Calculated properties

Q: What does DFT (r2SCAN) give for monoclinic aluminum niobate (+0.8% [010] uniaxial strain)?
A: The computed lowest direct bandgap is 4.224 eV.

Task: estimate the B3PW91 result for C4H9N5 (C2/c).
Answer: computed lowest direct bandgap 7.303 eV

Task: estimate the DD-r²SCANH result for orthorhombic InGa3N4 (Amm2, #38) ((001) biaxial strain, ε = +1%).
Answer: computed lowest direct bandgap 2.005 eV
As measured, InGa3N4 (alloy, P63mc) has a band gap of 2.55 eV (film, 105 nm, 295 K, optical transmission).

Task: estimate the HSE06+D3(BJ) result for monoclinic selenium (C2/m, #12) (at p = 1 GPa).
Answer: computed lowest direct bandgap 0.848 eV
Experimentally, Se (P3221) at ambient pressure has a smallest direct gap of 1.95 eV (at an unstated temperature).

Q: What does EV93 give for montroydite (HgO) (Pnma) (-1% biaxial strain in the (001) plane)?
A: The computed lowest direct bandgap is 1.889 eV.

Task: estimate the evGW@r²SCAN result for rhombohedral KIrSe2 (R-3m, #166).
Answer: computed lowest direct bandgap 2.087 eV

Q: What does GW (G0W0@r²SCAN) give for cubic cesium fluorosilicate (Fm-3m, #225) (keeping the Cs2GeF6 lattice)?
A: The computed lowest direct bandgap is 11.03 eV.

Task: estimate the GW (G0W0@r²SCAN) result for trigonal GeBi2Sb2Te7 (P-3m1, #164).
Answer: computed lowest direct bandgap 0.720 eV